compound	symmetry	case	lab value	functional	remark	result
Ca4OS3	Pmn21	+3.6% shear strain between [100] and [010]	-	HSE06 hybrid DFT	-	lowest optical phonon at the zone centre (negative if imaginary) 48.41 cm⁻¹
H6Li2O6Sn	P2_1/c, no. 14	-	-	r2SCAN meta-GGA	-	bulk over shear modulus 1.79; longitudinal sound speed 5.15 km/s; transverse sound speed 2.91 km/s; mean sound speed 3.24 km/s; Debye temperature 473 K; minimum lattice thermal conductivity 1.5 W/(m K)
Y2Ni2O7	Fd-3m	-	-	r²SCAN+U	-	share of the heat-carrying phonons' scattering that is by four-phonon collisions at 300 K by the Boltzmann equation in r2SCAN+U 11.4 %
cubic Ge(111) with a cubic NaH(100) overlayer	-	-	-	r²SCAN+rVV10 with HSE06 band edges	-	valence offset (film less substrate) -2.37 eV; conduction offset (film less substrate) 1.86 eV
Rb3TaPoSe3	R3m	-	-	HSE06 hybrid DFT	-	theoretical least direct gap 2.77 eV; theoretical band gap with spin-orbit coupling 2.30 eV; theoretical least direct gap with spin-orbit coupling 2.30 eV
amorphous 79.5ZnO–12In2O3–8.4Ga2O3 (mol%)	-	-	-	r²SCAN with HSE06's shift	a learned potential made the glass	refractive index at 633 nm 2.090
LiO2Rb5Te	P4/mmm, no. 123	V_O defect	-	r²SCAN+rVV10 with HSE06 band edges	further charges may be stable	zero phonon line (hole capture at charge 0) 1.35 eV; relaxation energy (hole capture at charge 0) 0.34 eV; mean phonon energy (hole capture at charge 0) 27 meV; lower bound on the Huang Rhys factor (hole capture at charge 0) 12.3; classical barrier to nonradiative capture (hole capture at charge 0) 0.76 eV; emission peak if radiative (hole capture at charge 0) 1.01 eV
O7P2W	Pa-3, no. 205	-	volume = 12.56 Å³/atom (diffraction)	r²SCAN+U	-	volume 14.2 Å³ per atom
N5NbSr2W	Cmc2_1, no. 36	-	-	r2SCAN meta-GGA	signs depend on the cell's orientation	piezoelectric stress coefficient (e15) 0.12 C/m²; piezoelectric stress coefficient (e24) 0.15 C/m²; piezoelectric stress coefficient (e31) -0.66 C/m²; piezoelectric stress coefficient (e32) 0.17 C/m²; piezoelectric stress coefficient (e33) 0.25 C/m²
O6ScSr2Ta	C2/m, no. 12	Ca_Sr defect, substitution level 1/6	-	AM05	-	theoretical widest gap near the Fermi level 3.398 eV; theoretical gap between filled and empty levels 3.398 eV
Li2SrSnS4	I-42m	-	density = 3.296 g/cm³ (tetragonal, calculated from X-ray cell)	r2SCAN meta-GGA	-	energy above hull 0.0 meV/atom; cohesive energy 3.93 eV/atom; density 3.23 g/cm³; formation energy with spin-orbit coupling -1.425 eV/atom
C16H9N3O2	Cc, no. 9	-	-	r²SCAN+rVV10	-	electrons per atom (filled shells, N 2p) 3.1; band centre from the valence band top (filled shells, N 2p) -4.36 eV
(10-1)-oriented Cl4Nb surface	C2/m, no. 12	-	-	r²SCAN+rVV10	-	surface energy 0.14 J/m²
Al5Au13	C2/m, no. 12	-	-	r2SCAN meta-GGA	-	plasma frequency 6.25 eV; rms Fermi velocity 9.91 ×10⁵ m/s; resistivity times mean free path 13.0 ×10⁻¹⁶ Ω m²; lowest plasma frequency 5.27 eV; highest plasma frequency 6.70 eV; resistivity times mean free path along best axis 11.2 ×10⁻¹⁶ Ω m²
Ag4HfSTe3	Cm, no. 8	-	-	SevenNet-0+D3(BJ) (machine-learned potential)	-	lowest optical phonon at the zone centre (negative if imaginary) 12.84 cm⁻¹
CdCu2S2SnTe2	C2, no. 5	-	-	HSE06 hybrid DFT	-	theoretical least direct gap 0.91 eV